Measured properties

By experiment, one obtains for Ti4Co2O (E9_3, Fd-3m, 112 atoms per cell) a unit cell volume of 1443 Å³. Measurements on Ti3Co3O (Fd-3m, 112 atoms per cell, diffraction) yield a unit cell volume of 1390 Å³. Measurements on ZrI2 (P21/m, 12 atoms per cell, diffraction) yield a unit cell volume of 379.3 Å³. Measurements on W (bcc, Im-3m, 2 atoms per cell, 298 K) yield a unit cell volume of 31.7 Å³. By experiment, one obtains for YAlCu (P-62m, 9 atoms per cell, polycrystal, X-ray powder diffraction) a unit cell volume of 173.2 Å³. Measurements on C10H8I3N2Sb (P-1, 48 atoms per cell, 100 K, diffraction) yield a unit cell volume of 724.9 Å³. By experiment, one obtains for EuMg2 (P63/mmc, Z = 4, diffraction) a unit cell volume of 367.1 Å³. Measurements on BaY2ZnO5 (orthorhombic green phase (BaY2CuO5 type), Pnma, 36 atoms per cell, (Pbnm setting, x-ray powder Rietveld refinement) yield a unit cell volume of 498 Å³. Measurements on YSbPb2O6 (C2/c, Z = 4, 300 K, diffraction) yield a unit cell volume of 573.3 Å³. Measurements on Nd2Zn5Sn (Cmcm, Z = 4, 200 K, diffraction) yield a unit cell volume of 666 Å³. Measurements on Ba2NiMoO6 (Fm-3m, 40 atoms per cell, diffraction) yield a unit cell volume of 521.4 Å³. Measurements on U2Co21B6 (Fm-3m, Z = 4, diffraction) yield a unit cell volume of 1183 Å³. Measurements on MoCo3 (D0_19, P63/mmc, Z = 2) yield a unit cell volume of 93.31 Å³. Measurements on TaSbO4 (Pnna, Z = 4, diffraction) yield a unit cell volume of 320.9 Å³. Measurements on PtS (tetragonal, B17, P42/mmc, 4 atoms per cell) yield a unit cell volume of 73.52 Å³. Measurements on CuAlSe2 (chalcopyrite, I-42d, 16 atoms per cell) yield a unit cell volume of 343.6 Å³.